Calculated properties

## Cu3 Sc1 in Pmmn
DFT-r2SCAN results
theoretical bandgap energy: 0.00 eV

## Ga1 Ti2 Zn1 in P4/mmm
DFT-PBEsol results
softest optical mode frequency at q = 0 (negative if unstable): 155.2 1/cm

## Ga3 Rh4 Y2 Zn1 in P-4m2
DFT-r2SCAN results
interband imaginary permittivity ε″ at 3 eV: 11
interband imaginary permittivity ε″ at 5 eV: 5.8

## O7 Pu1 Rb2 Ta2 in I4/mmm
r2SCAN+U results
theoretical SOC-corrected band gap: 0.00 eV

## Ba3 Te4 Y1 in Cmmm
r2SCAN+rVV10 results
real part of the relative permittivity at 633 nm: 4.7
imaginary permittivity ε″ at 633 nm: 0.38

## orthorhombic CsPbBr<sub>3</sub>, under uniaxial strain of +1.6% in the [001] direction
DFT-r2SCAN results
volume: 38.8 Å³ per atom
experimental value: unstrained CsPbBr3 (Pnma): volume = 39.83 Å³/atom (diffraction)

## Al3 Co1 Si2 Zr3 in P-62m
DFT-r2SCAN results
partial DOS of Zr 4d states at E<sub>F</sub> per eV and Zr atom: 0.84
partial DOS of Co 3d states at E<sub>F</sub> per eV and Co atom: 0.52
partial DOS of Al 3p states at E<sub>F</sub> per eV and Al atom: 0.13
partial DOS of Si 3p states at E<sub>F</sub> per eV and Si atom: 0.064

## Ru8 Ta1 in I4/mmm
DFT-r2SCAN results
a: 8.154 Å
c-axis length: 3.815 Å
ρ: 12.96 g/cm^3
average nearest-neighbor distance ⟨d<sub>NN</sub>⟩: 2.645 Å
shortest Ta–neighbor distance in the first coordination shell: 2.752 Å
maximum first-shell Ta–neighbour separation r<sub>max</sub>: 2.756 Å

## Ag1 Cr1 F5 in Immm, spin-unpolarized
DFT-PBEsol results
theoretical bandgap energy: 0.00 eV

## Br1 Se1 Te1 in Cmcm
r2SCAN+rVV10 results
interband imaginary permittivity ε″ at 3 eV: 14
interband imaginary permittivity ε″ at 5 eV: 5.1

## tetragonal BaTiO<sub>3</sub> (210) covered by rhombohedral KSmS<sub>2</sub> (10-14), fit 3
r2SCAN+rVV10 results
separation work: 0.890 J m-2
d<sub>min</sub> (film–substrate): 2.30 Å
interface dipole (ID): 0.457 eV

## vacancy-ordered double perovskite Rb<sub>2</sub>TeBr<sub>6</sub> in Fm-3m
r2SCAN+rVV10 results
E<sub>hull</sub>: 0.0 meV per atom
atomization energy per atom: 2.64 eV/atom
ρ: 4.22 g/cm^3
formation energy with SOC: -1.179 eV/atom